Calculated properties

When SrPd<sub>2</sub>P<sub>2</sub> in No. 139 is calculated with r2SCAN (remark: metallic, and in good metals electrons carry most of the heat), the electronic heat conductivity λ<sub>e</sub> at 300 K by the Wiedemann–Franz–Lorenz law is 31 W/m-K, the bulk/shear modulus ratio is 2.11, the compressional wave velocity is 5.19 km s⁻¹, the transverse wave speed c<sub>T</sub> is 2.80 km s⁻¹, the average elastic wave velocity v<sub>m</sub> is 3.12 km s⁻¹, the Debye temperature is 357 K and the minimum lattice thermal conductivity is 0.89 W/m-K. Experiment gives it a Debye temperature of 302 K (single crystal, calorimetric, relaxation calorimetry).
We ran r2SCAN on Mg<sub>2</sub>Cu<sub>3</sub>Ge in No. 166 (remark: metallic, and in good metals electrons carry most of the heat) and found that its electronic heat conductivity λ<sub>e</sub> at 300 K by the Wiedemann–Franz–Lorenz law is 89 W/m-K, its bulk/shear modulus ratio is 1.60, its compressional wave velocity is 5.60 km s⁻¹, its transverse wave speed c<sub>T</sub> is 3.27 km s⁻¹, its average elastic wave velocity v<sub>m</sub> is 3.62 km s⁻¹, its Debye temperature is 442 K and its minimum lattice thermal conductivity is 1.1 W/m-K.
We ran r2SCAN on BaC<sub>6</sub> in No. 194 (remark: metallic, and in good metals electrons carry most of the heat) and found that its electronic heat conductivity λ<sub>e</sub> at 300 K by the Wiedemann–Franz–Lorenz law is 86 W/m-K, its bulk/shear modulus ratio is 1.55, its compressional wave velocity is 8.21 km s⁻¹, its transverse wave speed c<sub>T</sub> is 4.83 km s⁻¹, its average elastic wave velocity v<sub>m</sub> is 5.36 km s⁻¹, its Debye temperature is 692 K and its minimum lattice thermal conductivity is 1.9 W/m-K.
We ran r2SCAN on CeRh<sub>3</sub> in No. 221 (remark: metallic, and in good metals electrons carry most of the heat) and found that its electronic heat conductivity λ<sub>e</sub> at 300 K by the Wiedemann–Franz–Lorenz law is 55 W/m-K, its bulk/shear modulus ratio is 2.46, its compressional wave velocity is 5.02 km s⁻¹, its transverse wave speed c<sub>T</sub> is 2.58 km s⁻¹, its average elastic wave velocity v<sub>m</sub> is 2.89 km s⁻¹, its Debye temperature is 339 K and its minimum lattice thermal conductivity is 0.88 W/m-K.
When Sc<sub>2</sub>HfB<sub>6</sub> in No. 191 is calculated with r2SCAN (remark: metallic, and in good metals electrons carry most of the heat), the electronic heat conductivity λ<sub>e</sub> at 300 K by the Wiedemann–Franz–Lorenz law is 77 W/m-K, the bulk/shear modulus ratio is 0.97, the compressional wave velocity is 9.13 km s⁻¹, the transverse wave speed c<sub>T</sub> is 6.02 km s⁻¹, the average elastic wave velocity v<sub>m</sub> is 6.59 km s⁻¹, the Debye temperature is 912 K and the minimum lattice thermal conductivity is 2.5 W/m-K.
We ran r2SCAN on Ir<sub>2</sub>TiIn in No. 139 (remark: metallic, and in good metals electrons carry most of the heat) and found that its electronic heat conductivity λ<sub>e</sub> at 300 K by the Wiedemann–Franz–Lorenz law is 62 W/m-K, its bulk/shear modulus ratio is 2.23, its compressional wave velocity is 5.03 km s⁻¹, its transverse wave speed c<sub>T</sub> is 2.66 km s⁻¹, its average elastic wave velocity v<sub>m</sub> is 2.98 km s⁻¹, its Debye temperature is 354 K and its minimum lattice thermal conductivity is 0.92 W/m-K.
We ran r2SCAN on Ni<sub>3</sub>PdSi<sub>4</sub> in No. 11 (at 300 K) (remark: metallic, and in good metals electrons carry most of the heat; the lattice part leaves out scattering by electrons, so may be too high) and found that its electronic heat conductivity λ<sub>e</sub> at 300 K by the Wiedemann–Franz–Lorenz law is 52 W/m-K, its lattice thermal conductivity along the a axis is 6.7 W/m-K, its LTC along the b-axis is 5.9 W/m-K and its LTC along the c-axis is 5.9 W/m-K.
When Ti<sub>8</sub>AlC<sub>4</sub> in No. 87 is calculated with r2SCAN (remark: metallic, and in good metals electrons carry most of the heat), the electronic heat conductivity λ<sub>e</sub> at 300 K by the Wiedemann–Franz–Lorenz law is 14 W/m-K, the bulk/shear modulus ratio is 2.12, the compressional wave velocity is 7.59 km s⁻¹, the transverse wave speed c<sub>T</sub> is 4.09 km s⁻¹, the average elastic wave velocity v<sub>m</sub> is 4.56 km s⁻¹, the Debye temperature is 571 K and the minimum lattice thermal conductivity is 1.6 W/m-K.
We ran r2SCAN on Sr2LaAl9 in R-3m (remark: metallic, and in good metals electrons carry most of the heat) and found that its electronic heat conductivity λ<sub>e</sub> at 300 K by the Wiedemann–Franz–Lorenz law is 20 W/m-K, its bulk/shear modulus ratio is 1.53, its compressional wave velocity is 5.73 km s⁻¹, its transverse wave speed c<sub>T</sub> is 3.39 km s⁻¹, its average elastic wave velocity v<sub>m</sub> is 3.75 km s⁻¹, its Debye temperature is 401 K and its minimum lattice thermal conductivity is 0.90 W/m-K.
When ScNi2P2 in P-3m1 is calculated with r2SCAN (remark: metallic, and in good metals electrons carry most of the heat), the electronic heat conductivity λ<sub>e</sub> at 300 K by the Wiedemann–Franz–Lorenz law is 24 W/m-K, the bulk/shear modulus ratio is 2.44, the compressional wave velocity is 6.43 km s⁻¹, the transverse wave speed c<sub>T</sub> is 3.31 km s⁻¹, the average elastic wave velocity v<sub>m</sub> is 3.70 km s⁻¹, the Debye temperature is 454 K and the minimum lattice thermal conductivity is 1.2 W/m-K.
When LaPdGa<sub>6</sub> in No. 123 is calculated with r2SCAN (remark: metallic, and in good metals electrons carry most of the heat), the electronic heat conductivity λ<sub>e</sub> at 300 K by the Wiedemann–Franz–Lorenz law is 31 W/m-K, the bulk/shear modulus ratio is 2.93, the compressional wave velocity is 4.18 km s⁻¹, the transverse wave speed c<sub>T</sub> is 2.03 km s⁻¹, the average elastic wave velocity v<sub>m</sub> is 2.28 km s⁻¹, the Debye temperature is 254 K and the minimum lattice thermal conductivity is 0.64 W/m-K.
When CaGa<sub>3</sub>Ge in No. 8 is calculated with r2SCAN (remark: metallic, and in good metals electrons carry most of the heat), the electronic thermal conductivity at 300 K from the Wiedemann–Franz law (PBEsol) is 20 W/m-K, the bulk/shear modulus ratio is 1.92, the compressional wave velocity is 4.28 km s⁻¹, the transverse wave speed c<sub>T</sub> is 2.37 km s⁻¹, the average elastic wave velocity v<sub>m</sub> is 2.64 km s⁻¹, the Debye temperature is 287 K and the minimum lattice thermal conductivity is 0.67 W/m-K.
We ran r2SCAN on YSi<sub>3</sub> in No. 139 (remark: metallic, and in good metals electrons carry most of the heat) and found that its electronic heat conductivity λ<sub>e</sub> at 300 K by the Wiedemann–Franz–Lorenz law is 19 W/m-K, its bulk/shear modulus ratio is 1.79, its compressional wave velocity is 6.30 km s⁻¹, its transverse wave speed c<sub>T</sub> is 3.57 km s⁻¹, its average elastic wave velocity v<sub>m</sub> is 3.96 km s⁻¹, its Debye temperature is 453 K and its minimum lattice thermal conductivity is 1.1 W/m-K.
When TaAlB in No. 63 is calculated with r2SCAN (remark: metallic, and in good metals electrons carry most of the heat), the electronic heat conductivity λ<sub>e</sub> at 300 K by the Wiedemann–Franz–Lorenz law is 45 W/m-K, the bulk/shear modulus ratio is 1.48, the compressional wave velocity is 6.36 km s⁻¹, the transverse wave speed c<sub>T</sub> is 3.80 km s⁻¹, the average elastic wave velocity v<sub>m</sub> is 4.20 km s⁻¹, the Debye temperature is 540 K and the minimum lattice thermal conductivity is 1.4 W/m-K.
We ran r2SCAN on Y<sub>2</sub>RhSi<sub>3</sub> in No. 194 (remark: metallic, and in good metals electrons carry most of the heat) and found that its electronic heat conductivity λ<sub>e</sub> at 300 K by the Wiedemann–Franz–Lorenz law is 21 W/m-K, its bulk/shear modulus ratio is 1.48, its compressional wave velocity is 6.33 km s⁻¹, its transverse wave speed c<sub>T</sub> is 3.77 km s⁻¹, its average elastic wave velocity v<sub>m</sub> is 4.18 km s⁻¹, its Debye temperature is 466 K and its minimum lattice thermal conductivity is 1.1 W/m-K.
When Dy<sub>2</sub>MgGe<sub>2</sub> in No. 127 is calculated with r2SCAN (remark: metallic, and in good metals electrons carry most of the heat), the electronic heat conductivity λ<sub>e</sub> at 300 K by the Wiedemann–Franz–Lorenz law is 20 W/m-K, the bulk/shear modulus ratio is 1.28, the compressional wave velocity is 4.69 km s⁻¹, the transverse wave speed c<sub>T</sub> is 2.91 km s⁻¹, the average elastic wave velocity v<sub>m</sub> is 3.20 km s⁻¹, the Debye temperature is 340 K and the minimum lattice thermal conductivity is 0.74 W/m-K.